Computed values

Calculations on K2NaTlZn6O8 [P1] with r²SCAN yield a lattice thermal conductivity in its best direction at 300 K by the Boltzmann equation in r2SCAN of 1.19 W/(m K).
With r²SCAN+rVV10, we obtain for amorphous 34.6Al2O3-46.2SiO2-19.2Y2O3 (mol%) (remark: a learned potential made the glass) a Cahill-Pohl minimum thermal conductivity at 300 K of 1.1 W/(m K), a Cahill-Pohl minimum thermal conductivity at high temperature of 1.3 W/(m K), a longitudinal speed of sound of 6.32 km/s and a transverse speed of sound of 3.37 km/s.
Calculations on NaH6PO6 [P212121] (at 2.5 GPa) with HSE06 yield a calculated smallest direct gap of 7.581 eV.
Calculations on FrKTe4 [P4/mmm] with r²SCAN+rVV10 yield a states at Fermi level with spin-orbit coupling of 0.28 per eV per atom.
Calculations on the Cd_Ga defect (next to 12 Fe) in Fe7Ga3 [P-1] (1 in 9) with r²SCAN (remark: doubtful: it relaxed to a cell whose proportions differ from the given one's by over 8%) yield a density of states within about 0.4 eV of the Fermi level of 0.502 states/eV per atom, a spin polarisation near the Fermi level of -36.10 %, a net spin moment of the cell of 53.35 μB and a largest spin moment on one atom of 2.747 μB.
Calculations on Mg6PdZn [I4/mmm] with r²SCAN yield an electrons per atom (filled shells, Pd 4d) of 9.7, a band centre from the Fermi level (filled shells, Pd 4d) of -3.35 eV, an electrons per atom (filled shells, Zn 3d) of 10 and a band centre from the Fermi level (filled shells, Zn 3d) of -7.77 eV.
With a dielectric-dependent hybrid + SOC, we obtain for KNbO3/LaScO3 grown on KNbO3(001) (remark: this method failed a lab check: barrier for electrons) an electron barrier from the first layer into the second of 3.205 eV.
With HSE06, we obtain for a (10-10)-oriented surface of IrZnGa [P-62m] (20.5 Å film) a density of states within about 0.2 eV of the Fermi level of 0.327 states/eV per atom.
With r²SCAN, we obtain for CaCu5-type NdIr5 a nearest neighbours (Ir–Ir) of 2.64 Å and a nearest neighbours (Nd–Ir) of 3.07 Å.
With PBEsol, we obtain for germanium(IV) oxide [I41/amd] a lowest optical phonon at the zone centre (negative if imaginary) of 192.7 cm⁻¹, a mean electronic relative permittivity of 4.091, a long-wavelength refractive index (mean over directions) of 2.023 and a birefringence (extraordinary less ordinary index) of 0.013. When GeO2 (P42/mnm) is measured, the electronic permittivity is 4.1 (in the basal plane). When GeO2 (amorphous) is measured, the refractive index is 1.6 (glass). When GeO2 (hexagonal, P3121) is measured, the size of the birefringence is 0.04.
Calculations on a-Sb54Te46 with r²SCAN+rVV10 (remark: a learned potential made the glass; this method failed its lab check; its conductivities tend to be low) yield a Allen-Feldman thermal conductivity (600 K) of 0.172 W/(m K).
With r²SCAN+U, we obtain for MnCrTi3(PO4)6 [P1] an electron mass (at 12° from c) of 7.1 m_e, an electron mass (at 7° from [1−10]) of 18 m_e and an electron mass (at 10° from [111]) of 43 m_e.
Calculations on a (100)-oriented surface of SrFe3O(PO4)3 [P21/m] (terminated by O over 2 O) with r²SCAN+U yield an outer atoms move out from slab middle (O) of -0.01 Å.
Calculations on Na2SrSiO4 [I-42m] with HSE06 yield a calculated band gap of 5.6 eV.
With r²SCAN+rVV10, we obtain for C13H16N6O [P-1] an energy above hull of 197 meV/atom, a cohesive energy of 4.79 eV/atom and a density of 1.50 g/cm³.
With r²SCAN+rVV10, we obtain for Ru(10-11) on HfSiO4(110) a shortest distance across of 2.05 Å and an interface dipole of 0.0748 eV.
With r²SCAN, we obtain for YTiBO5 [C2/c] a field gradient Vzz (Y) of 18.8 ×10²¹ V/m², a field gradient's asymmetry (Y) of 0.68, a field gradient Vzz (Ti) of -9.80 ×10²¹ V/m², a field gradient's asymmetry (Ti) of 0.22, a quadrupole coupling size (Ti) of 58.6 MHz and a highest NQR line (Ti) of 12.5 MHz.
Calculations on SrAg2In [P63/mmc] with r²SCAN yield a calculated band gap of 0.0 eV.
With r²SCAN, we obtain for an electron trapped by its own lattice distortion in Bi4Cu4S9 [Pnma] a trapping energy of 0.12 eV, a level below conduction band of 0.77 eV, a distortion energy of 0.65 eV and a hopping barrier of 0.12 eV.
Calculations on KGaH2 [Cmcm] with r²SCAN+D3(BJ)-ATM+SOC (remark: doubtful) yield a hole mass (harmonic mean over directions) of 0.300 m_e.
Calculations on LaRhAu2 [I4/mmm] with r²SCAN yield a unscreened plasma energy of free electrons of 3.70 eV, a lowest plasmon of 11.42 eV, an interband onset of 0.31 eV, a sunlight absorbed by an opaque piece of 48 %, a daylight through a 10 nm film of 19 % and a width of hyperbolic range of 0.00 eV.
Calculations on CuAs2O6 [P-1] (-2.4% uniaxial strain along [010], other dimensions held) with LMBJ yield a net magnetic moment of 0.1 μB/atom.
With r²SCAN, we obtain for Ti8V2Fe [C2/m] a formation energy of 0.0 eV/atom.
Calculations on electron transport in thallium(I) tetrachloroaluminate [Pnma] with r²SCAN + SOC yield a highest power factor over relaxation time (300 K) of 11 ×10¹⁰ W/(m K² s), a highest power factor over relaxation time (600 K) of 12 ×10¹⁰ W/(m K² s) and a highest power factor over relaxation time (900 K) of 10 ×10¹⁰ W/(m K² s).
Calculations on Sr3Cu4 [Cmcm] with r²SCAN yield a plasma frequency of 2.94 eV, a rms Fermi velocity of 3.83 ×10⁵ m/s, a resistivity times mean free path of 23.8 ×10⁻¹⁶ Ω m², a lowest plasma frequency of 2.16 eV, a highest plasma frequency of 3.31 eV and a resistivity times mean free path along best axis of 19.2 ×10⁻¹⁶ Ω m².
With r²SCAN+rVV10, we obtain for KI(110) on ZnAl2S4(110), fit 2 a work of separation of 0.314 J/m², a shortest distance across of 2.75 Å and an interface dipole of -0.954 eV.
With r²SCAN+U, we obtain for Sr3Fe2GaO9 [P-3m1] a states at the Fermi level of 0.25 per eV per atom.
With r²SCAN, we obtain for Mg8NiGa2 [C2/m] a colour CIELAB (L*) of 88, a colour CIELAB (a*) of 0.00, a colour CIELAB (b*) of -1 and a colour CIELAB (C*) of 1.
Calculations on PtCo4Pd [P3m1] with LDA yield a density of states within about 0.2 eV of the Fermi level of 0.830 states/eV per atom, a spin polarisation near the Fermi level of -56.13 % and a largest spin moment on one atom of 1.838 μB.
Calculations on Mg2Pd [Fd-3m] with r²SCAN yield a states at the Fermi level of 0.36 per eV per atom.
With r²SCAN, we obtain for RbK3Ru2O8 [P-3m1] an electron density of states mass of 6.0 m_e, an effective density of conduction states at 300 K of 3.6e+20 per cm³, a distance to the next conduction band of its spin of 0.00 eV, a hole mass of 17 m_e, a hole density of states mass of 14 m_e and an effective density of valence states at 300 K of 1.3e+21 per cm³.
With WC, we obtain for LiCa2NS [P4/mmm] a mean electron effective mass of 0.36 m_e.